{"compound": "monoclinic ZnMn₂SiS₅", "space_group": "C2", "method": "r2SCAN+rVV10", "heat of formation [eV atom⁻¹]": -0.9}
{"compound": "YPo", "space_group": "Fm-3m", "method": "hybrid DFT (HSE06)", "calculated bandgap [eV]": 0.0}
{"compound": "orthorhombic ZrV₅", "space_group": "Cmmm", "method": "DFT-PBEsol", "B_0 [GPa]": 160}
{"compound": "orthorhombic LaNb₂O₆Cl", "space_group": "Pnma", "method": "DFT (r2SCAN)", "pressure coefficient of the band gap dE_g/dP [meV/GPa]": 14.8, "calculated band-gap deformation potential dE_g/d ln V [eV]": -1.65, "calculated dE_g^dir/d ln V [eV]": -1.65, "hydrostatic bulk modulus [GPa]": 111}
{"compound": "Mn3(PO4)2", "space_group": "P-1", "method": "hybrid DFT (HSE06)", "calculated minimum vertical gap between the valence and conduction bands [eV]": 4.69}
{"compound": "monoclinic Sn₂GeTe₃Se", "space_group": "Cm", "method": "HISS+SOC", "density of states within about 0.4 eV of the Fermi energy [states/eV per atom]": 0.295, "mixing enthalpy with respect to C2/m Sn₂GeTe₄ and C2/m Sn₂GeSe₄ [meV atom⁻¹]": -4.631}
{"compound": "rhombohedral InSn₄Te₅", "space_group": "R3̄m", "method": "r2SCAN+rVV10", "orbital-resolved DOS at E_F for In 5s (eV⁻¹ per In atom)": 0.58, "orbital-resolved DOS at E_F for In 5p (eV⁻¹ per In atom)": 0.057, "orbital-resolved DOS at E_F for Sn 5s (eV⁻¹ per Sn atom)": 0.073, "orbital-resolved DOS at E_F for Sn 5p (eV⁻¹ per Sn atom)": 0.20, "orbital-resolved DOS at E_F for Te 5s (eV⁻¹ per Te atom)": 0.020, "orbital-resolved DOS at E_F for Te 5p (eV⁻¹ per Te atom)": 0.23}
{"compound": "tetragonal scheelite BiVO₄", "system": "+1% biaxial strain in the (001) plane", "method": "SG4", "volume per atom [Å³ per atom]": 13, "observed": "unstrained BiVO4 (Pbcn): volume 13.44 Å³/atom (diffraction)"}
{"compound": "trigonal SiGe₄C", "space_group": "P3m1", "method": "PET-OMat-S (machine-learned potential)", "remark": "without LO-TO splitting", "highest phonon wavenumber at q = 0 (without LO–TO splitting) [cm⁻¹]": 609}
{"compound": "WC-type MoC", "system": "+0.75% biaxial strain in the (0001) plane", "method": "DFT (r2SCAN)", "volume per atom [Å³ per atom]": 10}
{"compound": "CdMg3O4", "space_group": "R-3m", "method": "DD-RSH-CAM", "calculated minimum vertical band gap [eV]": 5.623}
{"compound": "monoclinic BaAlNbO₅", "space_group": "C2/c", "system": "antisite niobium on the aluminum sublattice", "method": "r2SCAN with HSE06 band edges", "remark": "further charges may be stable", "(+1/+2) CTL above the VBM [eV]": 3.71, "(+1/+2) CTL below the CBM [eV]": 0.77}
{"compound": "rhombohedral RbYS₂", "space_group": "R3̄m", "system": "(0001)-oriented surface, half a plane of Rb termination above S", "method": "r2SCAN+rVV10", "direction-averaged surface stress (tensile positive) [N/m]": 0.0}
{"compound": "Ba₂In₃Bi₂", "system": "thin film exposing the (100) face, about 12 Å thick (on the ordered crystal's own axes), with As for the outermost Bi", "method": "DFT (r2SCAN)", "remark": "doubtful", "density of states within about 0.2 eV of the Fermi energy [states/eV per atom]": 0.365}
{"compound": "orthorhombic Sr₅CaAl₂O₈F₂", "space_group": "Fmm2", "system": "fluorine vacancy", "method": "r2SCAN with HSE06 band edges", "no. of unpaired e⁻ (charge +1)": 0.00, "no. of unpaired e⁻ (charge 0)": 1, "no. of unpaired e⁻ (charge -1)": 0.00}
{"compound": "L12 Pd3Sn", "space_group": "Pm-3m", "system": "+3.6% biaxial strain in the (001) plane, other dimensions held", "method": "DFT-PBEsol", "lowest optical-branch frequency at the BZ center (negative for an imaginary mode) [cm⁻¹]": 84.76}
{"compound": "lanarkite (Pb₂O(SO₄))", "method": "hybrid DFT (HSE06)", "volume per atom [Å³ per atom]": 16, "observed": "volume 15.39 Å³/atom (diffraction)"}
{"compound": "rhombohedral SrGa₂As₂O₇", "space_group": "R32", "method": "DFT (r2SCAN)", "remark": "signs depend on the cell's orientation", "piezoelectric constant e11 [C/m2]": 0.13, "piezoelectric constant e14 [C/m2]": 0.04}
{"compound": "tetragonal CaSeO₄", "space_group": "I4₁/a", "system": "sodium-for-calcium substitution", "method": "r2SCAN with HSE06 band edges", "no. of unpaired e⁻ (charge +1)": 0.00, "no. of unpaired e⁻ (charge 0)": 1, "no. of unpaired e⁻ (charge -1)": 0.00}
{"compound": "hexagonal CaAgBi", "space_group": "P6₃mc", "system": "carbon-for-bismuth substitution, in the growth that favours it most", "method": "r2SCAN+rVV10 with HSE06 band edges", "formation energy E_f of the defect with charge 0 for a Fermi level at the top of the valence band [eV]": 3.26, "formation energy E_f of the defect with charge -1 for a Fermi level at the top of the valence band [eV]": 3.26}
{"compound": "monoclinic SrTiGe₂O₇", "space_group": "C2", "system": "electrons in the conduction band", "method": "HSE06+SOC", "remark": "The electrons are so heavy that they may hop rather than move in bands, which the calculation assumes", "absolute Seebeck coefficient S(T = 300 K) at doping level N = 1e+18 cm⁻³ [μV K⁻¹]": -749, "absolute Seebeck coefficient S(T = 300 K) at doping level N = 1e+19 cm⁻³ [μV K⁻¹]": -551, "absolute Seebeck coefficient S(T = 300 K) at doping level N = 1e+20 cm⁻³ [μV K⁻¹]": -354, "absolute Seebeck coefficient S(T = 300 K) at doping level N = 1e+21 cm⁻³ [μV K⁻¹]": -162}
{"compound": "Pt9InSb2", "space_group": "P4/mmm", "method": "DFT (r2SCAN)", "Fermi-level DOS including spin-orbit effects [per eV per atom]": 0.35}
{"compound": "tetragonal Ba₃Hf₂O₇", "space_group": "I4/mmm", "system": "antisite barium on the hafnium sublattice", "method": "r2SCAN with HSE06 band edges", "(-2/0) CTL above the VBM [eV]": 1.74, "(-2/0) CTL below the CBM [eV]": 3.45}
{"compound": "tetragonal MgIn₂GeN₄", "space_group": "I4̄2m", "method": "hybrid DFT (HSE06)", "calculated minimum vertical gap between the valence and conduction bands [eV]": 1.95}
{"compound": "Ba3NpTi2O9", "space_group": "P-3m1", "method": "r2SCAN+U", "volume per atom [Å³ per atom]": 14}
{"compound": "monoclinic Ca₂Mg₅Si₈O₂₂(OH)₂", "space_group": "C2/m", "method": "hybrid DFT (HSE06)", "a [Å]": 9.904, "unit-cell edge length b [Å]": 18.066, "cell parameter along the c axis [Å]": 5.289, "crystallographic angle β [degrees]": 104.42}
{"compound": "hexagonal BaTiO₃", "space_group": "P6₃/mmc", "system": "chromium-for-titanium substitution (site 1 of 2), 1 in 6", "method": "DFT-PBEsol", "calculated maximum gap around the Fermi energy [eV]": 0.672, "calculated occupied-unoccupied gap [eV]": 0.000, "observed": "undoped BaTiO3 (tetragonal, P4mm): band gap 3.3 eV"}
{"compound": "Li2NaInCl6", "space_group": "R3", "system": "-2.4% biaxial strain in the (10-10) plane, other dimensions held", "method": "DFT (r2SCAN)", "strain energy per atom [meV atom⁻¹]": 5.492, "mean in-plane normal stress in the tension-positive convention [GPa]": -1.766}
{"compound": "monoclinic AgNiPd₂O₆", "space_group": "C2/m", "system": "at 300 K", "method": "r2SCAN+U", "frequency at 50% cumulative lattice thermal conductivity for 100 nm grains [cm⁻¹]": 142, "frequency at 90% cumulative lattice thermal conductivity for 100 nm grains [cm⁻¹]": 277}
{"compound": "hexagonal NaCd₂", "space_group": "P6/mmm", "method": "DFT-PBEsol", "volume per atom [Å³ per atom]": 23}
{"compound": "tetragonal Y₄AlS₃", "space_group": "I4/mmm", "system": "on the lattice of Y4InS3", "method": "HSEsol", "calculated bandgap [eV]": 0.0}
{"compound": "rhombohedral Hf₃VSe₈", "space_group": "R3̄m", "method": "r2SCAN+rVV10", "first-neighbor distance r(V–Se) [Å]": 2.57, "first-neighbor distance r(Hf–Se) [Å]": 2.65}